Computed values

r2SCAN+rVV10 predicts that V$_3$Sn (100) [Pm$\bar{3}$n] on a Bi$_2$MgO$_6$ (100) [P4$_2$/mnm] substrate has a shortest distance across of 1.69 Å and an interface dipole of -2.24 eV.
When TeS7Cl2 (Pnma) is measured, the volume is 26.49 Å³/atom (diffraction). r2SCAN+rVV10 predicts that TeS$_7$Cl$_2$ in Pnma, No. 62 has a volume of 26.3 Å³ per atom.